DFT results

Crystal, Symmetry, System, Functional, Result, measured
orthorhombic Fe3Co, Cmmm, -, r2SCAN meta-GGA, mean on-site interatomic force constant (IFC) for Fe 192 N/m; mean on-site interatomic force constant (IFC) for Co 194 N/m, -
Nb2Al, P42/mnm, -, r2SCAN meta-GGA, root-mean-square displacement of niobium along the c axis at 298 K 0.062 Å; root-mean-square displacement of niobium perpendicular to the c axis at 298 K 0.065 Å; root-mean-square displacement of aluminum along the c axis at 298 K 0.075 Å; root-mean-square displacement of aluminum perpendicular to the c axis at 298 K 0.067 Å, -
hexagonal NaPt3B, P6/mmm, -, r2SCAN meta-GGA, Im ε_inter at ħω = 3 eV 10; Im ε_inter at ħω = 5 eV 4.7, -
La2TiPt3Si4, P-4m2, -, r2SCAN meta-GGA, unscreened Drude plasma energy 3.15 eV; lowest principal unscreened plasma frequency 1.01 eV; lowest plasmon energy 16.00 eV; solar energy absorption of an opaque layer 47 %; T_lum (film thickness 10 nm) 25 %; energy width ΔE of the hyperbolic window 0.00 eV, -
monoclinic TeSe4, Cc, electrons, HSE06+SOC, largest ratio of power factor to scattering time at room temperature 13 ×10¹⁰ W/(m K² s); largest ratio of power factor to scattering time at 600 K 23 ×10¹⁰ W/(m K² s); largest ratio of power factor to scattering time at 900 K 26 ×10¹⁰ W/(m K² s), -
Ba3CaPu2O9, P-3m1, -, HSE06 hybrid DFT, theoretical smallest direct gap 3.04 eV, -
orthorhombic ordered CdSe0.25S0.75, Pmn21, -, r²SCAN and r²SCAN+rVV10, static dielectric constant ε0 9.0, -
rhombohedral SbSiTe3, R-3, -, evGW0 from r²SCAN, minimum vertical QP gap in eigenvalue-only self-consistent GW with fixed W (evGW0) 1.36 eV, "band gap 0.6 eV (powder, optical absorption edge)"
orthorhombic SrTeO3, Pnma, -, r2SCAN meta-GGA, E_hull 24 meV/atom; E_coh 4.60 eV/atom; theoretical density 5.05 g/cc; energy of formation including the spin-orbit interaction -2.072 eV/atom, SrTeO3 (phase not stated): density 4.82 g/cm³
orthorhombic Cu4Ge, Imma, -, r2SCAN meta-GGA, germanium electric field gradient (Vzz) -3.85 ×10²¹ V/m²; asymmetry parameter η of the Ge EFG tensor 0.89; absolute value of eQV_zz/h at the germanium nucleus 18.2 MHz; highest nuclear quadrupole resonance frequency of germanium 2.83 MHz, -
orthorhombic Ca3MnO4, Cmmm, -, r²SCAN+U shifted to the HSE06 gap, lowest photon energy with direct absorption coefficient α_dir ≥ 1 μm⁻¹ 4.95 eV; theoretical E_onset − Eg 0.53 eV; lowest photon energy with direct absorption coefficient α_dir ≥ 10 μm⁻¹ 5.91 eV; direct-transition absorption coefficient α(589 nm) 0.00 per μm; photovoltaic efficiency limit of a 0.5 μm film from direct optical transitions 0.0 %, -
tetragonal Ag5CuF8, I-4, -, r2SCAN meta-GGA, bulk elastic modulus 66 GPa, -